Calculated properties

chromium diboride (R-3m, rhombohedral); r2SCAN; formation energy -0.34 eV/atom; vs experiment: CrB2 (P6/mmm): formation enthalpy -30 kcal/mol (298 K)
ordered In0.75Al0.25P0.5Sb0.5 (Pmm2, orthorhombic); PET-OMat-S+D3(BJ) (machine-learned potential); formation energy -0.11 eV/atom
Ir2PdAl3 (P4/mmm, tetragonal); r2SCAN; formation energy -0.99 eV/atom
Mg3Y2Lu (P4/mmm, tetragonal); r2SCAN; formation energy -0.10 eV/atom
Hf2Mo3Si4 (Pnma, orthorhombic); r2SCAN; formation energy -0.68 eV/atom
RuPdPt6 (P4/mmm, tetragonal); r2SCAN; formation energy -0.02 eV/atom
Ta3VW4 (Cmmm, orthorhombic); LDA (remark: doubtful: it includes the strain energy of another functional's geometry); formation energy -0.04 eV/atom
Hf3Rh2Pd (Cmmm, orthorhombic); r2SCAN; formation energy -0.78 eV/atom
CsLiOsO4 (I-4); r2SCAN; formation energy -1.48 eV/atom
Cs2CdSn3Se8 (P2_12_12_1, orthorhombic); BEEF-vdW; formation energy -0.70 eV/atom
hexagonal barium zirconium selenide; r2SCAN+rVV10; formation energy -1.89 eV/atom
BaCa2MgIn4 (R-3m, rhombohedral); r2SCAN; formation energy -0.45 eV/atom
Na2SnTeO6 (R3, rhombohedral); r2SCAN; formation energy -1.68 eV/atom
Ti2Pd9In (P4/mmm); r2SCAN; formation energy -0.62 eV/atom
GdAs (Fm-3m); PBEsol; formation energy -1.55 eV/atom; vs experiment: formation enthalpy -74.4 kcal/mol (NaCl structure)
Cs2MgU3O12 (R-3m, rhombohedral); r2SCAN; formation energy -2.83 eV/atom
Mg4NiAu2 (R-3m, rhombohedral); r2SCAN+rVV10; formation energy -0.39 eV/atom
ordered LiIn0.5Al0.5S0.5Se1.5 (P1, triclinic); SCAN (remark: doubtful: it includes the strain energy of another functional's geometry); formation energy -1.18 eV/atom
ordered In0.5Al0.25Ga0.25Se (Cm, monoclinic); PET-MAD-S 1.6 (machine-learned potential); formation energy -0.69 eV/atom
C18H12N2O4 (C2/c, monoclinic); r2SCAN+rVV10; formation energy -0.02 eV/atom
Mn3Ga2Cr12Se24 (I-4m2, tetragonal); r2SCAN; formation energy -0.86 eV/atom
Rh2ZnGe (Fm-3m, cubic); r2SCAN; formation energy -0.52 eV/atom
wurtzite GaP (P63mc); r2SCAN; formation energy -0.52 eV/atom; vs experiment: GaP (F-43m): formation enthalpy -100 kJ/mol (298 K, thermochemical tables)
Ca2RhNbO6 (P2_1/c, monoclinic); r2SCAN; formation energy -2.68 eV/atom